r2SCAN+rVV10 predicts that C₈H₁₄CuO₁₂ (No. 4) has a Cu 3d orbital occupancy per atom of 9.2, a VBM-referenced center of mass of the occupied Cu 3d partial DOS of -1.78 eV, a H 1s orbital occupancy per atom of 0.5, a VBM-referenced center of mass of the occupied H 1s partial DOS of -6.21 eV, a C 2p orbital occupancy per atom of 2.2 and a VBM-referenced center of mass of the occupied C 2p partial DOS of -5.61 eV. r2SCAN with spin–orbit coupling predicts that FeRhIrZn (No. 216) has an orbital moment per Fe atom (M ∥ a) of 0.075 Bohr magnetons, an orbital moment per Rh atom (M ∥ a) of 0.020 Bohr magnetons and an orbital moment per Ir atom (M ∥ a) of 0.032 Bohr magnetons. LC-ωPBE gives C14H12CoN2O10 (P-1) a maximum local spin moment of 2.690 Bohr magnetons. r²SCAN predicts that ScNiSi on a Si(111) substrate has an interface energy E_int of 0.64 J m⁻². r²SCAN predicts that γ-copper(I) iodide has an atomic volume of 27 A^3/atom. As measured, it has a volume of 29.08 Å³/atom (diffraction). r2SCAN with HSE06 band edges gives Se on As's site in AgAl3As2Se2 (P-4m2) a (0/+1) thermodynamic transition level above the valence band edge of 2.03 eV and a (0/+1) thermodynamic transition level below the conduction band edge of 0.03 eV. r2SCAN+rVV10 gives a Cr₂AlC(0001)/CaAgP(101̄0) junction a minimum distance across the interface d_min of 2.29 Å and an interface dipole (ID) of 1.27 eV. r2SCAN+rVV10 shifted to the HSE06 gap predicts that GdIrCl₆ (No. 5) has a RI (λ = 589 nm, ⊥ ab plane) of 1.98, a refractive index along the a axis at 589 nm of 2.03 and a refractive index along the b axis at 589 nm of 2.04. r²SCAN predicts that Ni₄SiB(101̄2) (No. 174) (spin polarization neglected) has a γ_surf of 2.3 J m⁻². r2SCAN+rVV10 gives C₁₂H₉ClMnN₈ (No. 2) a shortest C–H distance of 1.08 Å, a first-neighbor distance r(N–N) of 1.16 Å, a shortest C–N distance of 1.29 Å, a first-neighbor distance r(C–C) of 1.38 Å, a shortest C–Cl distance of 1.74 Å and a shortest Mn–N distance of 2.14 Å. r2SCAN+rVV10 gives Cs3LiPu2S6 (C2/m) a b-axis hole effective mass of 4.2 m0, an effective mass of holes at 13° to the a-axis of 8.1 m0 and a hole effective mass at 13° from the normal to the ab plane of 12 m0. r2SCAN+U predicts that Sr₂WMoO₆ (No. 14) has a stiffness matrix element C11 of 264 GPa, a stiffness matrix element C12 of 149 GPa, a stiffness matrix element C13 of 104 GPa, a stiffness matrix element C22 of 259 GPa, a stiffness matrix element C23 of 84.9 GPa and a stiffness matrix element C33 of 343 GPa.